| crystal | space group | system | functional | volume [Å³ per atom] | measured |
|---|---|---|---|---|---|
| InGeO | C2/m | - | r2SCAN | 19.9 | - |
| Ru5Mo2Nb3 | P4/mmm | - | PBEsol | 15.0 | - |
| AlAcK2Se4 | P2/m | - | MACE-MPA-0 (machine-learned potential) | 30.1 | - |
| PtTiZr2S8 | P2/m | - | rev-vdW-DF2 | 20.6 | - |
| GaIn3N2As2 | Cm | - | r2SCAN | 19.8 | - |
| Sr2Ge2Si | C2/c | - | r2SCAN | 27.7 | - |
| C15H8ClFO2 | P-1 | - | r²SCAN+rVV10 | 10.4 | - |
| hexagonal RuZrP | - | - | vdW-DF | 16.0 | - |
| Al2PSb | P3m1 | - | r2SCAN | 24.7 | - |
| Bi2PdO4 | P4/ncc | - | r2SCAN | 15.9 | volume 15.68 Å³/atom (diffraction) |
| CdSrNa2As2 | Pmc21 | - | r²SCAN+rVV10 | 24.6 | - |
| Mo2W4Y5O26 | P-1 | - | r²SCAN+U | 14.4 | - |
| Ta5W | C2/m | - | r2SCAN | 17.6 | - |
| Zn17In2 | R-3m | - | r2SCAN | 16.1 | - |
| In2ZnSnSe4 | I-42m | - | LDA | 24.2 | - |
| AuGeNbO5 | Pca21 | - | r²SCAN+rVV10 | 11.3 | - |
| AlAu6Sc5 | Immm | - | r2SCAN | 18.7 | - |
| Al6P2AsSb3 | P3m1 | under biaxial strain of -3% in the (11-20) plane | r²SCAN+D3(BJ) | 23.9 | - |
| Na6Ca3U2O12 | C2 | - | r2SCAN | 14.2 | - |
| Pt4Ti3 | I4/mmm | - | MACE-MPA-0 (machine-learned potential) | 16.0 | - |
| SnGaO2 | P-3 | - | r²SCAN+rVV10 | 15.5 | - |
| MoNb2TaC4 | Pmmm | - | PET-MAD-S 1.6 (machine-learned potential) | 11.0 | - |
| Ga2Au3Cu4 | C2/m | - | r2SCAN | 14.3 | - |
| Mg3Zn2 | Immm | - | r2SCAN | 19.1 | - |
| Zn2Rh3Nb | P4/mmm | - | r2SCAN | 14.3 | - |
| MnAg2GeS4 | I-4 | - | r2SCAN | 22.1 | - |
| scheelite ZrGeO4 | - | - | LDA | 10.2 | volume 10.41 Å³/atom (diffraction) |
| Cd2SiS4 | I-42m | - | r²SCAN+rVV10 | 24.2 | - |
| Ga2PdBr4Cl4 | C2/m | - | r²SCAN+rVV10 | 28.4 | - |
| Ni4Sc3Ge2Si2 | Immm | - | r2SCAN | 14.4 | - |
| NiCuSb | F-43m | - | MACE-MPA-0 (machine-learned potential) | 16.6 | - |
| Ga2BN2P | Imm2 | uniaxial strain ∥ [001]: +2% | PET-MAD-S 1.6 (machine-learned potential) | 11.7 | - |